Calculated properties

r2SCAN gives Ag2F3 in R-3c an average spin moment per Ag atom including induced moments of 0.50 μB.
HSE06 gives Cr3 Mg2 S8 Ti1 in R3̄m, rhombohedral a computed energy gap of 1.6 eV.
r2SCAN predicts that La1 Rh1 Sn2 in Cmcm, orthorhombic has a La 5d PDOS at EF (states/eV/La atom) of 0.56, a La 4f PDOS at EF (states/eV/La atom) of 0.075, a Rh 4d PDOS at EF (states/eV/Rh atom) of 0.41, a Sn 5s PDOS at EF (states/eV/Sn atom) of 0.043 and a Sn 5p PDOS at EF (states/eV/Sn atom) of 0.28.
r2SCAN predicts that Ta1 W4 in I4/m, tetragonal has a second-highest principal plasma energy divided by the highest of 0.99, a flat-surface solar absorptance of 38 %, a visible light transmittance of a film 200 nm thick of 0.00 %, a −Re(ε)/Im(ε) at a wavelength of 555 nm of 0.00, a power reflection coefficient at 555 nm of 54 % and a variation of reflectance R with polarisation at 555 nm of 2 points.
r2SCAN gives Mg1 Pd1 Sn2 Sr1 in I4̄m2, tetragonal a Vzz at the Sr nucleus of 1.25 ×10²¹ V/m², a Sr quadrupolar asymmetry parameter ηQ of 0.00, an absolute value of the nuclear quadrupole coupling constant of strontium of 9.25 MHz, a highest pure quadrupole resonance frequency of strontium of 1.54 MHz, a Vzz at the Mg nucleus of -0.31 ×10²¹ V/m² and a Mg quadrupolar asymmetry parameter ηQ of 0.00.
PBEsol predicts that Cu4 In1 Lu1 in F4̄3m, cubic has a theoretical density of 10.25 g cm⁻³, a nearest-neighbor distance averaged over all atoms of 2.640 Å, a length of lattice vector a of 7.064 Å and a ⟨d⟩ from the Lu site to its 16 NNs of 2.961 Å. Experimentally, it has a = 7.149 Å (polycrystal, X-ray diffraction).
r2SCAN gives a dilute Se impurity in Pu2C3-type Y₂C₃ (remark: it replaces C) a ΔH_soln (at solute saturation) of 4.08 eV, a volume change of 11.9 Å³ per solute atom and an E_bind of the solute with its most strongly bound neighboring vacancy of 4.08 eV.
PET-OMat-S (machine-learned potential) gives Co2 Pd1 Pt1 in Pmmm, orthorhombic a compression modulus of 149 GPa.
HSE06 gives B1 Cu4 Ni2 Ti2 in I4/mmm, tetragonal a DOS near EF (about ±0.2 eV) of 0.711 states/eV per atom.
r²SCAN+rVV10 predicts that MgSbO2Br in P21/m has an avg. Bader vol. (Mg) of 5.4 Å³, an avg. Bader vol. (Sb) of 18.9 Å³, an avg. Bader vol. (O) of 14.7 Å³ and an avg. Bader vol. (Br) of 33.4 Å³.
r2SCAN predicts that Ac1 Fe2 Ge2 in C2/m, monoclinic has a largest site-resolved magnetic moment of 2.88 μB, a net magnetization of 0.00 T, a modulus of the electron spin polarization P(EF) of 0.00 % and a ferromagnetic stabilization energy relative to the lowest competing magnetic order of -147 meV per magnetic atom.
r2SCAN gives rock-salt HfC a CIELAB lightness L* of 71, a color coordinate a* of 1, a CIELAB b* of 4 and a metric chroma C*ab of 4.
r2SCAN predicts that Ca2 Pt4 Sc3 in P2₁/c, monoclinic has a Ca 3d PDOS at EF (states/eV/Ca atom) of 0.26, a Sc 3d PDOS at EF (states/eV/Sc atom) of 0.75 and a Pt 5d PDOS at EF (states/eV/Pt atom) of 0.12.
PBEsol gives C1 Si3 Sn4 in P3m1, trigonal ((0001) plane strained biaxially by +0.75%) a lowest Γ-point phonon frequency excluding acoustic modes (imaginary reported as negative) of 42.17 cm⁻¹.
r²SCAN+rVV10 gives Na1 Np1 Po2 in R3̄m, rhombohedral an atomisation energy per atom of 3.79 eV atom⁻¹ and a theoretical density of 8.05 g cm⁻³.
HSE06+SOC predicts that electrons in SrCrO4 in I41/a has a S (600 K, doping 1e+18 cm⁻³) of -753 uV/K, a S (600 K, doping 1e+19 cm⁻³) of -555 uV/K, a S (600 K, doping 1e+20 cm⁻³) of -360 uV/K and a S (600 K, doping 1e+21 cm⁻³) of -184 uV/K.
r2SCAN gives Au3 Ba3 Zn8 in Immm, orthorhombic a Ba 5d PDOS at EF (states/eV/Ba atom) of 0.80, an Au 5d PDOS at EF (states/eV/Au atom) of 0.057 and a Zn 3d PDOS at EF (states/eV/Zn atom) of 0.007.
r²SCAN+rVV10 predicts that the (100) surface plane of stannite Cu₂HgGeTe₄ in I4̄2m, tetragonal (15.3 Å thin film) (remark: doubtful: the gap is so narrow that the bands may be crossed or inverted) has a computed minimum direct band gap of 0.304 eV.
r²SCAN+rVV10 gives Al1 Pd1 Te4 in C2/m, monoclinic an imaginary part of the interband dielectric function at 0.5 eV of 60, an imaginary part of the interband dielectric function at 0.75 eV of 54, an imaginary part of the interband dielectric function at 1 eV of 36, an imaginary part of the interband dielectric function at 1.25 eV of 31, an imaginary part of the interband dielectric function at 1.5 eV of 29 and an imaginary part of the interband dielectric function at 2 eV of 19.
r2SCAN gives ordered Mg₀.₇₅Cd₀.₂₅O in Pmmm, orthorhombic (300 K) a 100 × F_cubic/F_harmonic at classical thermal displacements of 14, a four-phonon scattering as a percentage of all scattering of heat-carrying phonons of 11 and a percentage contribution of tunneling to thermal conductivity of 6.
r2SCAN gives Al1 Nb1 O4 in Pnc2, orthorhombic a convex hull distance ΔE_hull of 40 meV/atom, an atomisation energy per atom of 6.62 eV atom⁻¹ and a theoretical density of 5.04 g cm⁻³.
r2SCAN gives Al1 O1 Sc3 in Pm3̄m, cubic a V/N of 17 Å3/atom.
r2SCAN gives NaLiZnTe2 in P3m1 a mh* (harmonic average over directions) of 0.463 mₑ.
r²SCAN+rVV10 predicts that Bi4 Sc5 Sn1 in I4/m, tetragonal has an optical absorption per unit volume of a small spherical particle in water between 400 and 700 nm of 13 μm²/μm³ and an optical absorption per unit volume of a small spherical particle in water between 700 and 1350 nm of 6.4 μm²/μm³.
GFN1-xTB (tight binding) gives zinc-blende AlP in F4̄3m, cubic ((111) plane strained biaxially by -3%) an energy relative to the unstrained structure of 19.76 meV/atom and an average in-plane stress (tensile positive) of -5.199 GPa.
r2SCAN gives In1 Mn1 S4 Zn1 in Imma, orthorhombic a net magnetization of 0.33 T and a spin polarisation P(EF) of 100 %.
r²SCAN+rVV10 gives Cmc21 Bi2GeO5(110) on Pna21 BiInO3(100) a work of interfacial separation of 1.25 J/m2, a shortest nearest-neighbor distance across the interface of 2.09 Å and an interface dipole Δ of -1.28 eV.
r²SCAN+rVV10 predicts that cubic Ni₃Ge (111) covered by α-Ga (100) has a work of interfacial separation of 2.71 J/m2, a shortest nearest-neighbor distance across the interface of 2.38 Å and a work function of the film minus that of the substrate of -0.60 eV.
MACE-MPA-0 (machine-learned potential) gives B4 Co6 Fe1 Mn1 in Amm2, orthorhombic an isotropic aggregate VS of 3.961 km/s and a Debye temperature derived from elastic moduli of 636.3 K.
r2SCAN predicts that C9 Co1 K1 Ni2 Th1 Y3 in Pmn2₁, orthorhombic has a V/N of 15 Å3/atom.
HSE06 predicts that the (010) surface plane of Cr2 Mn1 O8 Ta1 in Cmmm, orthorhombic (9.6 Å thin film) (remark: not the ground state) has a computed energy gap of 0.0 eV.
r2SCAN predicts that ordered LaIn₂.₅Ga₀.₅ in Amm2, orthorhombic has a hyperbolic window width of 0.00 eV and a mean interband ε″ (800–2500 nm) of 50.